formula & symmetry & case & measured & method & remark & result \\
\hline
Ca2MgCl6 & C2/m & - & - & DFT-HSE06 & - & calculated E$_{g}$ 6.53 eV \\
Bi3Ru3O11 & Pn-3 & - & - & DFT-r2SCAN & One compound that might be among its lowest competing phases, Bi15Ru16O55 (from the Materials Project, space group Cm, with 172 atoms in its primitive cell), went uncalculated, so the energy above the hull may be too low & energy above the ground-state hull 0.0 meV/atom \\
trigonal IrRuNiBa$_{3}$O$_{9}$ & P$\bar{3}$m1 & - & - & r²SCAN+U & - & ruthenium electric field gradient (V$_{zz}$) -0.93 ×10²¹ V/m²; asymmetry parameter of the electric field gradient at Ru 0.00; absolute value of the nuclear quadrupole coupling constant of ruthenium 10.4 MHz; frequency of the uppermost Ru NQR line 3.12 MHz \\
monoclinic ULiF$_{4}$ & C2/c & - & - & DFT-HSE06 & - & calculated E$_{g}$ 2.94 eV \\
orthorhombic dicobalt arsenide (Co$_{2}$As) & Amm2 & - & - & DFT-r2SCAN & - & max. atomic-sphere spin moment m$_{s}$ 1.62 μ_B \\
rhombohedral AgKC$_{2}$N$_{2}$ & R$\bar{3}$m & - & AgKC2N2 (P-31c): density = 2.36 g/cm³ (298 K) & DFT-PBEsol & - & lattice constant a 4.181 Å; c 27.88 Å; density 2.349 g cm⁻³; average nearest-neighbor distance ⟨d$_{NN}$⟩ 1.588 Å; shortest Ag nearest-neighbour distance 2.007 Å; maximum distance from Ag to its first-shell neighbors 2.007 Å \\
cubic TiCd$_{6}$O$_{8}$ & Fm$\bar{3}$m & - & - & DFT-HSE06 & - & calculated minimum vertical gap between the valence and conduction bands 1.67 eV; calculated fundamental gap including spin–orbit effects 1.66 eV \\
monoclinic AuLa$_{4}$AsTe$_{2}$ & P2/m & - & - & r²SCAN+rVV10 & - & Au local moment 0.04 μ_B \\
rhombohedral InNa$_{4}$O$_{2}$F$_{3}$ & R$\bar{3}$m & - & - & DFT-r2SCAN & without LO-TO splitting & highest-frequency Γ mode without LO–TO splitting 511 cm-1 \\
Zr5NbC6 & C2/m & - & - & DFT-r2SCAN & - & Im ε$_{inter}$ at ħω = 3 eV 13; Im ε$_{inter}$ at ħω = 5 eV 10 \\
monoclinic Mo$_{2}$Hf$_{2}$C$_{3}$ & C2/m & - & - & DFT-r2SCAN & - & ω$_{p}$ 4.16 eV; root mean square (RMS) electron velocity on the Fermi surface 4.65 ×10⁵ m/s; ρ$_{0}$ × λ 14.1 ×10⁻¹⁶ Ω m²; plasma frequency along the direction where it is lowest 3.21 eV; Drude plasma energy (maximum over directions) 4.91 eV; ρλ product along the best axis 10.2 ×10⁻¹⁶ Ω m² \\
rhombohedral Co$_{4}$Ti$_{3}$Mg & R$\bar{3}$m & - & - & DFT-PBEsol & - & lattice constant a 4.160 Å; c 20.37 Å \\
tetragonal NpPa$_{2}$AcO$_{8}$ & I$\bar{4}$m2 & - & - & r²SCAN shifted to the HSE06 gap & - & calculated absorption onset relative to the band gap 0.02 eV; photon energy hν at the 10 per micron onset of direct absorption 1.39 eV; coefficient of direct absorption for 589 nm light 18 per μm; ideal solar cell efficiency for a 0.5 μm thick absorber with direct absorption only 31.1 % \\
orthorhombic CsGeB$_{3}$O$_{7}$ & Pna2$_{1}$ & - & band gap = 5.76 eV & DFT-PBEsol & - & calculated minimum vertical gap between the valence and conduction bands 4.71 eV \\
trigonal ZnMgSrF$_{6}$ & P$\bar{3}$1c & electron carriers & - & r²SCAN with spin–orbit coupling & - & peak relaxation-time-normalized power factor at 300 K 3.0 ×10¹⁰ W/(m K² s); peak relaxation-time-normalized power factor at 900 K 17 ×10¹⁰ W/(m K² s) \\
orthorhombic CuSc$_{3}$Si$_{2}$ & Pnma & - & - & DFT-r2SCAN & - & Sc 3d projected DOS at the Fermi level (states/eV per Sc atom) 0.86; Cu 3d projected DOS at the Fermi level (states/eV per Cu atom) 0.11; Si 3p projected DOS at the Fermi level (states/eV per Si atom) 0.17 \\
Heusler-type trimanganese silicide & - & - & - & DFT-PBEsol & - & ħω_p (majority spin) 2.9 eV; majority-spin density of states at the Fermi level 0.96 per eV per atom; majority-spin electron–phonon coupling constant λ 0.77; majority-spin transport electron-phonon coupling constant 0.86 \\
cubic CoBe$_{3}$Se$_{4}$ & P$\bar{4}$3m & - & - & DFT-HSE06 & - & calculated minimum vertical gap between the valence and conduction bands 2.78 eV; calculated fundamental gap including spin–orbit effects 2.64 eV \\
monoclinic LuAgC$_{2}$O$_{6}$ & C2/c & - & - & DFT-r2SCAN & - & n-type DOS effective mass 0.81 m0; conduction band effective density of states N$_{c}$ at 300 K 1.8e+19 cm⁻³; CB1–CB2 separation 1.66 eV; hole eff. mass 13 m0; m$_{h}$* (DOS) 15 m0; N$_{v}$ at 300 K 1.5e+21 cm⁻³ \\
trigonal Bi$_{8}$Ru$_{2}$Ti$_{18}$CsO & P$\bar{3}$m1 & - & - & r²SCAN+rVV10 & - & density 7.60 g cm⁻³; energy relative to competing phases 118 meV/atom; crystal binding energy relative to isolated atoms 4.61 eV/atom; density of states at the Fermi level 0.76 per eV per atom \\
tetragonal GaMnIr$_{2}$ & P4/mmm & - & - & optB86b-vdW & - & total magnetic moment per atom 1.04 Bohr magnetons per atom \\
monoclinic HfSeS & P2$_{1}$/m & - & - & r²SCAN+rVV10 & - & mean Bader effective charge Q$_{B}$ of Hf 2.16 e; mean Bader effective charge Q$_{B}$ of Se -1.03 e; mean Bader effective charge Q$_{B}$ of S -1.13 e \\
Fe2GeS4 & Pnma & at 300 K & - & DFT-r2SCAN & - & Λ$_{median}$ of heat-carrying phonons 23 nm; median group velocity of heat-carrying phonons 2.7 km s⁻¹; τ$_{median}$ of heat-conducting phonons 7.0 ps \\
B20 GaPd & - & XPS Ga 2p signal, reference: gallium, in space group 64 & - & DFT-r2SCAN & - & BE relative to E$_{F}$ 1116.37 eV; chemical shift of the core level -0.03 eV; initial-state core-level shift -0.24 eV; screening contribution to the core-level shift 0.21 eV \\